According to GW (G0W0@r2SCAN), barium manganate(V) (Ba₃Mn₂O₈) (space group R-3m, No. 166) has a theoretical band gap of 3.4 eV.
At the optB86b-vdW level, AlIrVLi (space group F-43m, No. 216) shows a theoretical band gap of 0.0 eV.
According to optB86b-vdW, indium(I) bromide (InBr) (space group Cmcm, No. 63) has a theoretical band gap of 1.0 eV. Measurements on it find a band gap of 2.13 eV (an indirect exciton gap, at 2 K, by wavelength-modulated absorption, on a single crystal).
According to r2SCAN+rVV10, NdPr₂Cs₃Se₆ (space group C2/m, No. 12) (remark: 4f levels left out) has a theoretical band gap of 2.1 eV.
At the DFT (r2SCAN) level, AgAlSiTe4 (space group I-4) (+1.6% uniaxial strain along [001]) shows a theoretical band gap of 1.5 eV.
According to hybrid DFT (HSE06), SnCa₇Ge₁₆O₄₀ (space group C2, No. 5) has a theoretical band gap of 3.2 eV.
According to evGW0@r2SCAN, AlCsH₂ (space group Cmcm, No. 63) has a theoretical band gap of 2.1 eV.
At the DD-r2SCANH with spin-orbit coupling level, In2TeS4 (space group Pnna) shows a theoretical band gap of 2.6 eV.
At the r2SCAN+U level, CuPF₇ (space group Imma, No. 74) shows a theoretical band gap of 3.4 eV.
According to hybrid DFT (HSE06), AuNbP₂O₈ (space group C2/m, No. 12) has a theoretical band gap of 2.5 eV.
According to DD-r2SCANH, cobalt sulfarsenide (CoAsS) (space group P2₁3, No. 198) (on the lattice of RhAsS) has a theoretical band gap of 1.3 eV. When unstrained CoAsS (cobaltite, Pca21) is measured, the band gap is 0.6 eV (298 K).
According to hybrid DFT (HSE06), LaOS (space group I4/mmm, No. 139) has a theoretical band gap of 3.0 eV. In experiments on LaOS (Cmce), the band gap is 2.56 eV (powder, diffuse reflectance).
According to DSH, CH₃Cl₃Sn (space group Pnma, No. 62) (at 2 GPa) has a theoretical band gap of 6.6 eV.
According to hybrid DFT (HSE06), Sc₂AsS (space group R-3m, No. 166) has a theoretical band gap of 0.0 eV.
According to hybrid DFT (HSE06), a configurationally random alloy of Zn₀.₇₅Ni₀.₂₅CO₃ (space group R-3c, No. 167) has a theoretical band gap of 5.4 eV.
According to hybrid DFT (HSE06), GaAlN2 (space group Pmc21) (-2% biaxial strain in the (001) plane) has a theoretical band gap of 4.6 eV.